First-principles data

Compound & Symmetry & Case & measured & Method & Remark & Result \\
\hline
AlCo$_2$La$_2$ & Cmmm, no. 65 & - & - & r2SCAN & - & energy above hull 119 meV/atom; cohesive energy 4.31 eV/atom; states at Fermi level 0.51 per eV per atom; unenhanced Sommerfeld coefficient 6.00 mJ/(mol K²); density 6.24 g/cm³ \\
Rb4Cu3HgF12 & Im-3m & - & - & r2SCAN & - & energy above hull 29 meV/atom; cohesive energy 3.58 eV/atom; states at Fermi level 0.17 per eV per atom; unenhanced Sommerfeld coefficient 8.0 mJ/(mol K²); density 5.43 g/cm³; formation energy with spin-orbit coupling -2.297 eV/atom \\
Eu2Sc2Ge2O & I4/mmm & - & - & r2SCAN & - & energy above hull 0.0 meV/atom; cohesive energy 4.92 eV/atom; states at Fermi level 0.17 per eV per atom; unenhanced Sommerfeld coefficient 2.87 mJ/(mol K²); density 6.13 g/cm³ \\
BaZrPd2Sb2 & P-3m1 & -3% biaxial strain in the (0001) plane & - & PBEsol+DMFT & - & electronic heat capacity coefficient γ 5.724 mJ/(mol K²) \\
SnZnTi & Amm2, no. 38 & - & - & r2SCAN & - & energy above hull 74 meV/atom; cohesive energy 3.35 eV/atom; states at Fermi level 0.47 per eV per atom; unenhanced Sommerfeld coefficient 3.30 mJ/(mol K²); density 7.26 g/cm³; formation energy with spin-orbit coupling -0.212 eV/atom \\
SrSbF$_7$ & P$\bar{1}$, no. 2 & - & - & r2SCAN & - & vibrational entropy (50 K) 27.9 J/(mol K); vibrational entropy (100 K) 79.2 J/(mol K); vibrational entropy (200 K) 171.0 J/(mol K); vibrational entropy (298 K) 240.3 J/(mol K); vibrational entropy (600 K) 380.7 J/(mol K); vibrational entropy (1000 K) 491.4 J/(mol K) \\
MoErO$_4$Cl & C2/m, no. 12 & - & - & r2SCAN & - & isochoric heat capacity (50 K) 33.6 J/(mol K); isochoric heat capacity (100 K) 76.3 J/(mol K); isochoric heat capacity (200 K) 118.3 J/(mol K); isochoric heat capacity (298 K) 137.2 J/(mol K); isochoric heat capacity (600 K) 161.0 J/(mol K); isochoric heat capacity (1000 K) 169.4 J/(mol K) \\
CoCu5 & P2/m & on the lattice of AlCu5 & - & PBEsol+DMFT & - & electronic heat capacity coefficient γ 72.48 mJ/(mol K²) \\
pyrochlore neodymium zirconate (Nd2Zr2O7) & - & - & heat capacity 223.39 J/(mol K) (298 K) & r2SCAN, quasi-harmonic to first order, at constant pressure, with the electrons' part, if any & - & heat capacity at constant pressure at 300 K by r2SCAN 227 J/(mol K) \\
glassy Al$_{0.72}$Ti$_{0.19}$Mg$_{0.09}$O$_{1.55}$ & - & - & - & r2SCAN+rVV10 & a learned potential made the glass & vibrational entropy at 300 K 1.68 k_B per atom; zero-point energy 86.7 meV/atom \\
AlInPd$_2$Ni$_2$Ti$_2$ & P$\bar{4}$m2, no. 115 & - & - & r2SCAN & - & energy above hull 61 meV/atom; cohesive energy 4.67 eV/atom; states at Fermi level 0.79 per eV per atom; unenhanced Sommerfeld coefficient 14.88 mJ/(mol K²); density 8.11 g/cm³ \\
CrBiO$_4$F & C2/m, no. 12 & - & - & r2SCAN & - & vibrational entropy (50 K) 26.6 J/(mol K); vibrational entropy (100 K) 66.5 J/(mol K); vibrational entropy (200 K) 133.0 J/(mol K); vibrational entropy (298 K) 182.7 J/(mol K); vibrational entropy (600 K) 286.3 J/(mol K); vibrational entropy (1000 K) 371.0 J/(mol K) \\
gadolinium zirconate (Gd2Zr2O7) & Fd$\bar{3}$m, no. 227 & - & - & r2SCAN & - & isochoric heat capacity (50 K) 46 J/(mol K); isochoric heat capacity (100 K) 103 J/(mol K); isochoric heat capacity (200 K) 180 J/(mol K); isochoric heat capacity (298 K) 220 J/(mol K); isochoric heat capacity (600 K) 257 J/(mol K); isochoric heat capacity (1000 K) 268 J/(mol K) \\
Pd5Sn2 & Cccm & - & - & r2SCAN & - & energy above hull 43 meV/atom; cohesive energy 4.33 eV/atom; states at Fermi level 0.37 per eV per atom; unenhanced Sommerfeld coefficient 6.09 mJ/(mol K²); density 10.86 g/cm³; formation energy with spin-orbit coupling -0.463 eV/atom \\
ScTiCo8Au2 & P-4m2 & - & - & PBEsol+DMFT & - & electronic heat capacity coefficient γ 182.5 mJ/(mol K²) \\
Pb$_3$CuLa$_5$ & P6$_3$/mcm, no. 193 & - & - & r2SCAN & - & energy above hull 38 meV/atom; cohesive energy 4.21 eV/atom; states at Fermi level 0.67 per eV per atom; unenhanced Sommerfeld coefficient 14.22 mJ/(mol K²); density 7.89 g/cm³; formation energy with spin-orbit coupling -0.677 eV/atom \\
Ni$_2$Ca$_3$P$_3$ & Cmcm, no. 63 & - & - & r2SCAN & - & energy above hull 98 meV/atom; cohesive energy 4.22 eV/atom; states at Fermi level 0.45 per eV per atom; unenhanced Sommerfeld coefficient 8.40 mJ/(mol K²); density 3.77 g/cm³ \\
CrRuFeGa & F-43m & - & - & PBEsol+DMFT & - & electronic heat capacity coefficient γ 28.888 mJ/(mol K²) \\
CoTa$_5$ & P4/mmm, no. 123 & - & - & PBEsol+DMFT & - & electronic heat capacity coefficient γ 15.762 mJ/(mol K²) \\
Ag$_3$SeS & C2/m, no. 12 & - & - & r2SCAN & - & energy above hull 90 meV/atom; cohesive energy 2.85 eV/atom; states at Fermi level 0.33 per eV per atom; unenhanced Sommerfeld coefficient 3.95 mJ/(mol K²); density 6.63 g/cm³ \\
Fe3TeO8 & P2 & - & - & r2SCAN+U & - & vibrational entropy (50 K) 6 J/(mol K); vibrational entropy (100 K) 35 J/(mol K); vibrational entropy (200 K) 118 J/(mol K); vibrational entropy (298 K) 197 J/(mol K); vibrational entropy (600 K) 374 J/(mol K); vibrational entropy (1000 K) 520 J/(mol K) \\
TaNb2C3 & P63/mmc & - & - & r2SCAN, harmonic & - & ratio of the lowest phonon gap's upper edge to its lower (1 if there is no gap) by r2SCAN 2.12; zero-point energy by r2SCAN 71.0 meV per atom; vibrational entropy at 298 K by r2SCAN 112.8 J/(mol K) \\
columbite magnesium niobate (MgNb2O6) & - & - & - & r2SCAN & - & isochoric heat capacity (50 K) 15.3 J/(mol K); isochoric heat capacity (100 K) 57.6 J/(mol K); isochoric heat capacity (200 K) 127.8 J/(mol K); isochoric heat capacity (298 K) 165.6 J/(mol K); isochoric heat capacity (600 K) 205.2 J/(mol K); isochoric heat capacity (1000 K) 216.9 J/(mol K) \\
Ni$_3$Ca$_2$O$_8$ & C2/m, no. 12 & - & - & r2SCAN, quasi-harmonic to first order, at constant pressure, with the electrons' part, if any & - & heat capacity at constant pressure at 300 K by r2SCAN 234 J/(mol K) \\
ordered TiTe$_{0.5}$Se$_{0.5}$ & P$\bar{6}$m2, no. 187 & - & - & PBEsol+DMFT & - & electronic heat capacity coefficient γ 4.478 mJ/(mol K²) \\
Ni$_8$La$_2$SiGe & Immm, no. 71 & - & - & PBEsol+DMFT & - & electronic heat capacity coefficient γ 27.85 mJ/(mol K²) \\
CoNi3 & P4/mmm & - & - & PBEsol+DMFT & - & electronic heat capacity coefficient γ 98.28 mJ/(mol K²) \\
Al$_3$Pd$_2$Co & P$\bar{3}$m1, no. 164 & - & - & PBEsol & - & mean linear thermal expansion coefficient at 300 K 12.14 10⁻⁶/K; mean Grüneisen parameter at 300 K 2.201; heat capacity at constant pressure at 300 K 142.14 J/(mol K); entropy at 298.15 K 179.64 J/(mol K) \\
Sn$_3$Ca$_5$Sr$_2$N$_2$ & Cmmm, no. 65 & - & - & r2SCAN & - & energy above hull 26 meV/atom; cohesive energy 3.67 eV/atom; states at Fermi level 0.15 per eV per atom; unenhanced Sommerfeld coefficient 4.1 mJ/(mol K²); density 4.10 g/cm³; formation energy with spin-orbit coupling -0.887 eV/atom \\
Pd$_5$GeBi & P4/mmm, no. 123 & - & - & r2SCAN & - & energy above hull 0.0 meV/atom; cohesive energy 4.18 eV/atom; states at Fermi level 0.39 per eV per atom; unenhanced Sommerfeld coefficient 6.44 mJ/(mol K²); density 11.47 g/cm³; formation energy with spin-orbit coupling -0.335 eV/atom \\
LaNi2P2 & I4/mmm & at 6 GPa & LaNi2P2 (I4/mmm): Sommerfeld coefficient 7.4 mJ/(mol K²) (at low temperatures, from the heat capacity, on a polycrystal) & PBEsol+DMFT & - & electronic heat capacity coefficient γ 4.585 mJ/(mol K²) \\
ZnBa$_3$ON$_2$ & P4/mmm, no. 123 & - & - & r2SCAN & - & isochoric heat capacity (50 K) 63.0 J/(mol K); isochoric heat capacity (100 K) 109.9 J/(mol K); isochoric heat capacity (200 K) 144.2 J/(mol K); isochoric heat capacity (298 K) 157.5 J/(mol K); isochoric heat capacity (600 K) 169.4 J/(mol K); isochoric heat capacity (1000 K) 172.9 J/(mol K) \\